Simulation summary

C13H14FNO2S2Si (P-1)
functional: r2SCAN+rVV10
mean Bader charge (N): -1.23 e
mean Bader charge (Si): 2.96 e
mean Bader charge (O): -1.36 e
mean Bader charge (S): 1.52 e

Ba5V2O4S8 (Cmce)
functional: r2SCAN
field gradient Vzz (V): 2.64 ×10²¹ V/m²
field gradient's asymmetry (V): 0.28
quadrupole coupling size (V): 3.32 MHz
highest NQR line (V): 0.705 MHz

In2KBr3 (#139)
functional: r2SCAN+rVV10
field gradient Vzz (K): -0.26 ×10²¹ V/m²
field gradient's asymmetry (K): 0.00
quadrupole coupling size (K): 0.383 MHz
highest NQR line (K): 0.192 MHz
field gradient Vzz (In): 1.00 ×10²¹ V/m²
field gradient's asymmetry (In): 0.00

ThGeI6 (#162)
functional: HSE06
calculated least direct gap: 2.91 eV
calculated band gap with spin-orbit coupling: 2.77 eV
calculated least direct gap with spin-orbit coupling: 2.80 eV

BeLiAs (#129)
functional: r2SCAN
volume: 14.4 Å³ per atom
experimental value: volume 14.57 Å³/atom (diffraction)

GaAlB3N5 (R3m), at 5 GPa
functional: PBEsol
lowest optical phonon at the zone centre (negative if imaginary): 121.7 cm⁻¹

Ag2SmSi2 (#139)
functional: r2SCAN
plasma frequency: 4.44 eV
rms Fermi velocity: 8.47 ×10⁵ m/s
resistivity times mean free path: 21.7 ×10⁻¹⁶ Ω m²
lowest plasma frequency: 4.13 eV
highest plasma frequency: 4.58 eV
resistivity times mean free path along best axis: 21.7 ×10⁻¹⁶ Ω m²

LaBaS2F (#129)
functional: PET-MAD-S 1.6+D3(BJ) (machine-learned potential)
formation energy: -3.05 eV per atom

Ta2ZrTiGe2 (#107)
functional: PBEsol
remark: without LO-TO splitting
highest zone-center phonon: 262 cm⁻¹

Y8Te3Se3S (#166)
functional: r2SCAN+rVV10
colour CIELAB (L*): 74
colour CIELAB (a*): 1
colour CIELAB (b*): 10
colour CIELAB (C*): 10

AlGa2Ti3 (#65)
functional: r2SCAN
field gradient Vzz (Ga): -7.87 ×10²¹ V/m²
field gradient's asymmetry (Ga): 0.06
quadrupole coupling size (Ga): 32.5 MHz
highest NQR line (Ga): 16.3 MHz
field gradient Vzz (Al): -2.83 ×10²¹ V/m²
field gradient's asymmetry (Al): 0.06

gray As (R-3m), holes
functional: r2SCAN + spin-orbit coupling
remark: The undoped crystal's own electrons and holes change the coefficient by 10 μV/K or more up to 10²⁰ per cm³ at 300 K, up to 10²¹ at 600 K and up to 10²¹ at 900 K, and the second set's often at heavier doping and lower temperature too. Those values hang on the overlap, and on giving electrons and holes the same relaxation time. r2SCAN can close a real gap. HSE06 gives these bands no gap
Seebeck coefficient at 900 K (doping 1e+18 per cm³): 17 μV/K
Seebeck coefficient at 900 K (doping 1e+19 per cm³): 17 μV/K
Seebeck coefficient at 900 K (doping 1e+20 per cm³): 20 μV/K
Seebeck coefficient at 900 K (doping 1e+21 per cm³): 31 μV/K

Pd3(AsO4)2 (P-1)
functional: r2SCAN
rms displacement at 298 K (O, a): 0.114 Å
rms displacement at 298 K (O, b): 0.124 Å
rms displacement at 298 K (O, c): 0.117 Å

Rh5TaTi4 (#123)
functional: r2SCAN
states at the Fermi level: 0.69 per eV per atom

hexagonal GeSb4Te7 (#164)
functional: HSE06 + spin-orbit coupling
electron effective mass: 0.10 electron masses

Sn4Pt3NiSr2 (#115)
functional: r2SCAN
field gradient Vzz (Sr): 1.67 ×10²¹ V/m²
field gradient's asymmetry (Sr): 0.33
quadrupole coupling size (Sr): 12.3 MHz
highest NQR line (Sr): 2.03 MHz

TlAg16Ga7B8O32 (I-4)
functional: r2SCANh
largest atomic moment: 0.43 μB
magnetisation: 0.00 T

δ-HgTi3 (#221), (100) slab, TiHg termination above 2 Ti
functional: r2SCAN
work function: 3.87 eV

TiHfGe2O8 (#119)
functional: r2SCAN
mean Bader basin volume (Hf): 9.4 Å³
mean Bader basin volume (Ti): 7.1 Å³
mean Bader basin volume (Ge): 7.8 Å³
mean Bader basin volume (O): 12.6 Å³

AuY4C2 (#63)
functional: r2SCAN
magnetic moment: 0.00 μB per atom

URb2Se2Br2 (#139)
functional: r2SCAN+rVV10
distance to the next valence band of its spin: 0.11 eV

Ru2BaB2 (#139)
functional: r2SCAN
shear modulus: 38 GPa
Young's modulus: 100 GPa

Sn3NiSr (#107)
functional: r2SCAN
remark: metallic, and in good metals electrons carry most of the heat
electronic thermal conductivity by Wiedemann Franz at 300 K: 35 W/(m K)
bulk over shear modulus: 2.26
longitudinal sound speed: 3.90 km/s
transverse sound speed: 2.06 km/s
mean sound speed: 2.30 km/s
Debye temperature: 236 K
minimum lattice thermal conductivity: 0.53 W/(m K)

Hf6AlO9N3 (#146), temperature: 300
functional: r2SCAN
lattice thermal conductivity in its best direction at 300 K by the Boltzmann equation in r2SCAN: 5.13 W/(m K)
mean lattice thermal conductivity with one isotope of each element at 300 K by the Boltzmann equation in r2SCAN: 3.71 W/(m K)
share of the heat-carrying phonons' scattering that is by four-phonon collisions at 300 K by the Boltzmann equation in r2SCAN: 11.1 %
free path beyond which half of the heat is carried at 300 K by the Boltzmann equation in r2SCAN: 40.3 nm
lattice thermal conductivity along a at 300 K by the Boltzmann equation in r2SCAN: 2.99 W/(m K)
lattice thermal conductivity along b at 300 K by the Boltzmann equation in r2SCAN: 2.99 W/(m K)

C14H18O10S2 (#2)
functional: r2SCAN+rVV10
gap slope with pressure: -126 meV/GPa
calculated gap slope with log volume: 1.50 eV
calculated least direct gap slope with log volume: 1.44 eV
hydrostatic bulk modulus: 11.9 GPa

Ti4CaO9 (#85)
functional: r2SCAN
magnetic moment: 0.00 μB per atom

3R-CuScO2, +4.5% biaxial strain in the (0001) plane, other dimensions held
functional: HSE06
calculated band gap: 3.66 eV
experimental value: unstrained CuScO2 (3-layer polytype, R-3m): optical gap 3.88 eV (powder, UV-vis absorption spectra)

VZrNd2O6 (#14)
functional: r2SCAN
shear modulus: 74 GPa
Young's modulus: 193 GPa

BiKP4O12 (#4)
functional: r2SCAN
volume: 13.6 Å³ per atom
experimental value: BiKP4O12 (P21/c): volume 13.50 Å³/atom (diffraction)

ordered CdSe0.5S0.5 (#156)
functional: r2SCAN and r2SCAN+rVV10
remark: signs depend on the cell's orientation
electrons' part of the Pockels coefficient (r33): 2.50 pm/V
electrons' part of the Pockels coefficient (r13): -0.89 pm/V
electrons' part of the Pockels coefficient (r51): -0.88 pm/V
electrons' part of the Pockels coefficient (r22): 0.41 pm/V

MgCd2S3 (Cmc21)
functional: r2SCAN
formation energy: -1.09 eV per atom

TiCr2Ag2S6 (#162)
functional: r2SCAN
electron effective mass: 1.50 electron masses